Calculated properties

| formula | symmetry | system | method | remark | result | measured |
|---|---|---|---|---|---|---|
| Ge1 La1 P1 Ru2 | #107 | (001)-plane biaxial strain: +2%, cell clamped out of plane | SevenNet-0 (machine-learned potential) | - | min. optical phonon freq. at Γ (imag. as negative) 53.14 cm⁻¹ | - |
| Ag2Zn intermetallic | #139 | +2.4% biaxial strain parallel to (100) | MACE-MPA-0 (machine-learned potential) | doubtful: it relaxed to a cell whose proportions differ from the given one's by over 8% | min. optical phonon freq. at Γ (imag. as negative) 73.07 cm⁻¹ | - |
| B3 Ba4 N6 Na1 | #229 | - | GGA-PBEsol | - | min. optical phonon freq. at Γ (imag. as negative) 45.41 cm⁻¹; mean phonon thermal conductivity κph at a temperature of 300 K 2.088 W m-1 K-1; average lattice thermal conductivity of the isotopically pure crystal at 300 K 2.086 W m-1 K-1 | - |
| Ca2AlF8 (calcium aluminum fluoride) | #12 | [100]–[010] shear strain: +1.5% | r²SCAN | - | min. optical phonon freq. at Γ (imag. as negative) 100.6 cm⁻¹ | - |
| Sn3TeSe5 | R3 | +0.75% biaxial strain in the (0001) plane | LDA | - | min. optical phonon freq. at Γ (imag. as negative) 56.35 cm⁻¹ | - |
| ordered In0.25Al0.75As0.5Sb0.25P0.25 | #6 | - | r²SCAN | - | min. optical phonon freq. at Γ (imag. as negative) 49.20 cm⁻¹ | - |
| Ba1 Bi1 Ca1 O6 Ta1 | #8 | using the BaSrBiTaO6 cell parameters | GGA-PBEsol | - | min. optical phonon freq. at Γ (imag. as negative) -63.12 cm⁻¹ | - |
| SrB2O4 | Cccm | - | GGA-PBEsol | - | min. optical phonon freq. at Γ (imag. as negative) 45.54 cm⁻¹; orientationally averaged electronic relative permittivity εr,∞ 2.922; directionally averaged long-wavelength refractive index 1.709 | SrB2O4 (Pbcn): refractive index 1.66 (powder, at 589 nm, greatest principal value, grain immersion) |